HSE run on Al4 Ga2 O9 in P-3c1, trigonal finished: calculated VBM–CBM gap = 6.6 eV
evGW0 run on β-Li₃PO₄ finished: calculated VBM–CBM gap = 10.3 eV; vs measured: Li3PO4 (Pnma): optical gap = 8.37 eV (single crystal, 78 K, optical absorption edge at K = 100 cm-1)
LAK run on cubic BaF₂ finished: calculated VBM–CBM gap = 6.9 eV; vs measured: band gap = 10.59 eV
r2SCAN+rVV10 run on B2 ZrPt finished: calculated VBM–CBM gap = 0.0 eV; vs measured: ZrPt (A3): band gap = 0 eV (a metal, no gap)
r2SCAN+U run on CeNiCl6 in R-3 finished: calculated VBM–CBM gap = 1.5 eV
DD-r2SCANH with spin-orbit coupling run on O4 Pa1 Tl1 in R-3m, rhombohedral finished: calculated VBM–CBM gap = 3.1 eV
HSE run on La4 O4 Po1 Se1 in P4/mmm, tetragonal finished: calculated VBM–CBM gap = 2.3 eV
HSE run on Li2 Mg1 Se4 Sn1 in P2/m, monoclinic finished: calculated VBM–CBM gap = 0.5 eV; vs measured: Li2 Mg1 Se4 Sn1 (orthorhombic): band gap = 2.62 eV